According to rSCAN, rock-salt cadmium(II) selenide has an energy difference ΔE with respect to the zincblende phase of 112.0 meV per atom.
According to DFT-r2SCAN, P4TaTi3 in P3m1 has a bulk modulus B of 157 GPa.
According to DFT-PBEsol, LaAl2Ge2 in P-3m1 (+2% uniaxial strain along [0001], other dimensions held) has a near-Fermi-level density of states (DOS, window half-width ≈ 0.2 eV) of 0.378 states/eV per atom, a free-carrier plasma energy averaged over all directions of 4.324 eV, a bare in-plane plasma frequency ωp,ab of 5.069 eV, an unscreened plasma frequency along c of 2.168 eV, a directionally averaged resistivity–mean free path product of 17.88 10⁻¹⁶ Ω m² and a product of resistivity and electron mean free path in the ab plane of 13.33 10⁻¹⁶ Ω m².
According to r2SCAN+rVV10, SrGeF4 in P4/nmm has a ρ_calc of 4.65 g/cm^3, a signed distance to the hull of all other phases (positive above) of 86 meV per atom and an E_coh per atom of 4.83 eV/atom.
According to LDA (VWN), half-Heusler NiSbSc (at 2.5 gigapascals) (remark: doubtful: the gap is so narrow that the bands may be inverted) has a mh* (harmonic average over directions) of 0.362 m_0.
At the DFT-HSE06 level, Br2Sn3Te2 in R-3m shows a theoretical smallest direct gap of 0.99 eV.
According to DFT-r2SCAN, ordered AuIn0.5Ga1.5 in Pn-3m has a total magnetic moment per atom of 0.00 μB per atom.
According to GW (G0W0@PBE), cubic boron monoarsenide in F-43m (+2.4% [111] uniaxial strain) has a theoretical electronic band gap of 1.70 eV. Measurements on unstrained BAs (zincblende, F-43m) find a band gap of 1.82 eV.
At the a learned potential, harmonic, on a structure that the potential relaxed and DFT didn't level, AlBiF6 in R-3 shows a frequency of the softest zone-centre optic mode with a machine-learning interatomic potential (negative when imaginary) of 127 cm⁻¹, an ω_max(Γ) (MLIP, no LO-TO splitting) of 614 cm⁻¹, a lowest vibrational wavenumber among modes that double the unit cell (machine-learned force field, negative when imaginary) of -41 cm⁻¹, a wavenumber of the largest imaginary mode from a machine-learned force field (written as negative, 0 if absent) of -41 cm⁻¹ and a maximum phonon frequency (machine-learning potential) of 707 cm⁻¹.
According to DFT-r2SCAN, α-elemental magnesium has a unit-cell edge length a of 3.182 Å, a c-axis lattice parameter of 5.115 Å, a ρ_calc of 1.800 g/cm^3, a mean NN distance of 3.149 Å and an avg. distance from Mg to its 12 NNs of 3.166 Å. In the lab, Mg (P63/mmc) shows a = 3.209, c = 5.211 Å (hcp, powder, 300 K, X-ray diffraction) and a density of 1.74 g/cm³ (HCP, 298 K).
At the DFT-PBEsol level, BeHgS2 in R3m shows an elastic-constant Debye temperature TD of 274.3 K.
According to r2SCAN+rVV10, CoH5Mn2 in I4mm has a ρ_calc of 4.94 g/cm^3, an E_coh per atom of 3.06 eV/atom and a DOS at the Fermi level of 0.01 per eV per atom.
According to r2SCAN+D4, SbTeF in Amm2 has a formation energy from the elements of -1.05 eV/atom.
At the DFT-PBEsol level, Ge12Pt4Pu in Im-3 shows a ρ_calc of 9.94 g/cm^3 and a DOS at the Fermi level of 0.77 per eV per atom.
According to DFT-r2SCAN, RuSi3U2 in P6/mmm has a ρ_calc of 9.61 g/cm^3, an E_coh per atom of 5.80 eV/atom and a DOS at the Fermi level of 0.73 per eV per atom.
At the DD-r2SCANH level, sodium fluoborate in I-42m shows an Eg^dir − Eg (DD-r2SCANH) of 0.57 eV.
According to r2SCAN+rVV10, Br6GeSn2 in C2/m has a ρ_calc of 4.95 g/cm^3, a signed distance to the hull of all other phases (positive above) of 3 meV per atom and an E_coh per atom of 2.95 eV/atom.
At the HSE06@PBE level, InAlGa2O6 in R3 shows a theoretical electronic band gap of 3.94 eV.
According to MACE-MPA-0+D3(BJ) (machine-learned potential), a sheet of CdCl6Hf in R3 (1-layer) has a cleavage energy of 0.18 J m⁻².
At the DFT-HSE06 level, HfMgN2 in R-3m shows a theoretical smallest direct gap of 3.46 eV.
At the DFT-PBEsol level, AlIrNiTi in P4mm shows a bulk modulus B of 205 GPa.
At the DFT-r2SCAN level, NaCl-type lanthanum monophosphide shows a unit-cell edge length a of 6.071 Å, a ρ_calc of 5.042 g/cm^3 and a mean NN distance of 3.036 Å. When it is measured, a = 6.025 Å (NaCl type) and the density is 5.22 g/cm³.
At the HSE06@PBE level, sodium bisulfide in P2_1/m shows a theoretical electronic band gap of 4.35 eV.
According to DFT-HSE06, FeO5RbS in P2_1 has a theoretical smallest direct gap of 4.38 eV and a ρ_calc of 2.94 g/cm^3.